Simulation summary

| Crystal | Symmetry | Case | Functional | Remark | Enthalpy of formation [eV per atom] | observed |
|---|---|---|---|---|---|---|
| Ga3O | P6322 | - | PBEsol | - | -0.36 | - |
| Ce3Al | P63/mmc | - | SCAN | - | -0.23 | formation enthalpy -108 kJ/mol (powder, 300 K, direct isoperibol calorimetry) |
| Mn3Te4 | R-3m | - | rVV10 | - | -0.03 | - |
| CdHg3H4Br4 | P1 | - | PET-OMat-S (machine-learned potential) | - | -0.40 | - |
| Th2Ga2Te | R-3m | - | r2SCAN+rVV10 | - | -0.97 | - |
| (GdxY1−x)2WO6 (x = 0.625) | P212121 | random substitutional alloy | r2SCAN | - | -3.26 | - |
| KAl4O2N3 | P-4m2 | - | r2SCAN+rVV10 | - | -2.06 | - |
| ordered Ta0.5Nb0.5Te2 | P3m1 | 4/4 superlattice | rVV10 | - | -0.31 | - |
| WNb3S4Se2Te2 | P3m1 | - | r2SCAN+D3(BJ) | - | -0.86 | - |
| Na2Sb2(C2O4)F6 | C2/c | - | r2SCAN | - | -2.10 | - |
| Al2B4As5P | Cm | - | PET-OMat-S (machine-learned potential) | - | 0.00 | - |
| Ba3Bi2N7 | I4/mmm | - | MACE-MPA-0 (machine-learned potential) | - | 0.51 | - |
| zircon-type TbAsO4 | - | - | r2SCAN | - | -2.64 | - |
| ScRhNiGa | F-43m | - | r2SCAN | - | -0.75 | - |
| Pt3CoGe4 | Pm | - | r2SCAN+rVV10 | - | -0.40 | - |
| K2TiSi3O9 | R3 | - | r2SCAN | - | -2.96 | K2TiSi3O9 (wadeite, P63/m): formation enthalpy -4395.1 kJ/mol, or -3.0368 eV/atom (298 K, drop-solution calorimetry) |
| Y3MoO7 | C2221 | - | r2SCAN+U | - | -3.39 | - |
| RbTlHfBr6 | P-31c | - | r2SCAN+rVV10 | - | -1.54 | - |
| ZrSnTe10 | Amm2 | - | BEEF-vdW | doubtful: it includes the strain energy of another functional's geometry | -0.18 | - |
| KGaGeO4 | I-4 | I-4 order with 33% unlike pairs | LDA | doubtful: it includes the strain energy of another functional's geometry | -1.98 | - |
| TiMnRhGe | F-43m | - | r2SCAN | - | -0.53 | - |
| AgTaI6 | R-3 | - | r2SCAN+rVV10 | - | -0.44 | - |
| VAu2 | I4/mmm | - | SCAN+rVV10 | not the ground state | -0.26 | - |
| In2GaBAs4 | Pmm2 | - | PBEsol+D4 | - | 0.01 | - |